DFT results

With r2SCAN, we obtain for Ti substituting for Hf in a sheet of HfS2 (6.25% Ti) an ionization energy of 6.70 eV.

With PBEsol, we obtain for InSbSe₂ (101̄0) (R3̄m, No. 166) (12.0 Å film) a surface ionization energy of 4.56 eV.

Calculations on the (102) surface of BaZnSbF (P4/nmm) with r2SCAN+rVV10 yield a surface ionization energy of 3.37 eV.

With HSE06, we obtain for ScAgSnS₃ (010) (Cmcm, No. 63) (6.8 Å film) a surface ionization energy of 5.70 eV.

Calculations on NdBN₃H₃ (101̄0) (P6₃/m, No. 176) with r2SCAN (remark: 4f levels left out) yield a surface ionization energy of 4.39 eV.

Calculations on In₄Sn₃O₁₂ (011̄) (P1, No. 1) (top layer O, then O, 2 O and O, from the bulk band edges) with HSE06 yield a surface ionization energy of 7.90 eV.

With HSE06, we obtain for chalcopyrite AgGaS₂ (101) (I4̄2d, No. 122) (top layer Ag, then S, from the bulk band edges) a surface ionization energy of 6.20 eV.

With r2SCAN, we obtain for Cs₂UI₆ (101̄0) (P3̄m1, No. 164) (14.3 Å film) a surface ionization energy of 5.08 eV.

With HSE06, we obtain for the (210) surface of rock-salt CaS (Fm-3m) (ending in CaS over CaS, from the bulk band edges) a surface ionization energy of 5.47 eV.

Calculations on quartz-type AlAsO₄ (101̄1) (top layer half a layer of Al, then AlO, from the bulk band edges) with HSE06 yield a surface ionization energy of 10.27 eV.

Calculations on PbHg₄Se₅ (100) (Imm2, No. 44) (8.8 Å film) with HSE06 yield a surface ionization energy of 5.50 eV.

Calculations on La₃CoAlS₇ (101̄0) (P6₃, No. 173) (top layer S, then LaS, from the bulk band edges) with r2SCAN yield a surface ionization energy of 5.44 eV.

Calculations on Bi₂Cu₂O₂TeS (100) (P4mm, No. 99) (top layer BiCuOS, then BiCuOTe, from the bulk band edges) with HSE06 yield a surface ionization energy of 4.29 eV.

Calculations on BaZn₂Sb₂ (101) (Pnma, No. 62) with r2SCAN+rVV10 yield a surface ionization energy of 3.42 eV.

With r2SCAN+rVV10, we obtain for the (001) surface of CsLiZnO2 (I-4m2) a surface ionization energy of 1.92 eV.

With r2SCAN+rVV10, we obtain for W₃MoSe₄S₄ (0001) (P6̄m2, No. 187) (top layer S, then W, S, Se and Mo, from the bulk band edges) a surface ionization energy of 5.23 eV.

Calculations on CuInS₂ (110) (Pna2₁, No. 33) (top layer CuS, then S, from the bulk band edges) with HSE06 yield a surface ionization energy of 6.14 eV. Measurements on CuInS2 (I-42d) find a surface ionisation energy of 5.05 eV.

With r2SCAN, we obtain for CsAlH₂ (100) (Cmcm, No. 63) (14.8 Å film) a surface ionization energy of 2.25 eV.

Calculations on the (111) surface of Cu2O (Pn-3m) with r2SCAN+U+rVV10 yield a surface ionization energy of 5.46 eV. Experiment gives the (111) surface of Cu2O (Pn-3m) a surface ionisation energy of 5.54 eV (cuprite, simple cubic, (111) face, 300 K, photoemission with 6 eV laser light).

Calculations on LiSmMo₂O₈ (100) (P2/c, No. 13) with r2SCAN (remark: 4f levels left out) yield a surface ionization energy of 7.54 eV.

Calculations on PbZr₃O₈ (112) (I4̄2m, No. 121) (top layer 2 O, then O, from the bulk band edges) with r2SCAN yield a surface ionization energy of 7.23 eV.

Calculations on SiO₂ (010) (Cc, No. 9) (top layer O, then Si, from the bulk band edges) with HSE06 yield a surface ionization energy of 10.41 eV. In the lab, SiO2 (amorphous) shows a surface ionisation energy of 9.4 eV.

With r2SCAN, we obtain for BaSr₂MgSi₂O₈ (101̄0) (P3̄m1, No. 164) (top layer half a layer of BaMg, then 2 O and SrSiO₂, from the bulk band edges) a surface ionization energy of 4.32 eV.

With r2SCAN, we obtain for Cs₂PtH₆ (331) (Fm3̄m, No. 225) (top layer 2 H, then Cs, from the bulk band edges) a surface ionization energy of 5.55 eV.

With r2SCAN, we obtain for Ca₄SiO₆ (101̄0) (R3̄c, No. 167) a surface ionization energy of 5.08 eV.

Calculations on Cs₂RuCl₆ (110) (Fm3̄m, No. 225) (14.3 Å film) with r2SCAN+D3(BJ) yield a surface ionization energy of 5.94 eV.

Calculations on the (100) surface of V3O7 (C2/c) (ending in O over O and VO, from the bulk band edges) with HSE06 yield a surface ionization energy of 7.59 eV.

With r2SCAN, we obtain for the (001) facet of AgMoO₂(PO₄) (P2₁/c, No. 14) (top layer Ag (out of AgO₂), then half a layer of O, O, 2 O (out of AgO₂) and AgMo₂OP, from the bulk band edges) a surface ionization energy of 6.66 eV.

With vdW-DF, we obtain for a sheet of Hf3Ti2S4Se6 (Cm) (2 layers) (remark: doubtful) a surface ionization energy of 5.57 eV.

Calculations on BaYAuTeSe₂ (001) (Cmcm, No. 63) (top layer half a layer of BaAuTe, then Se, from the bulk band edges) with HSE06 yield a surface ionization energy of 5.13 eV.

Calculations on the (10-1) surface of Ca2ZrTiN4 (P2/m) (ending in N over CaZr, from the bulk band edges) with HSE06 yield a surface ionization energy of 3.36 eV.

Calculations on Bi₂Se₂S (0001) (R3̄m, No. 166) with r2SCAN+rVV10 yield a surface ionization energy of 5.91 eV.